crystal & space group & case & method & volume per atom [Å3/atom] & lab value \\
\hline
C16 NiZr2 & - & - & PBE & 18.5 & volume = 18.32 Å³/atom (diffraction) \\
holmium titanium silicide HoTiSi & P4/nmm & - & PBE & 20.4 & - \\
Ga4PBi2Sb & I-42m & +3% uniaxial strain along [001] & PBEsol & 27.8 & - \\
EuO2H2Cl & P2_1/m & - & r2SCAN+rVV10 & 11.9 & - \\
ilmenite-type TlSbO3 & - & - & r2SCAN+rVV10 & 17.2 & TlSbO3 (P6322): volume = 17.40 Å³/atom (diffraction) \\
thallium iodide TlI & Cmcm & - & r2SCAN & 40.2 & volume = 38.86 Å³/atom (diffraction) \\
gadolinium ruthenium silicide GdRu5Si3 & P4/nmm & - & r2SCAN & 15.2 & - \\
molybdenum chromium boride MoCrB8 & P2/m & - & r2SCAN & 7.9 & - \\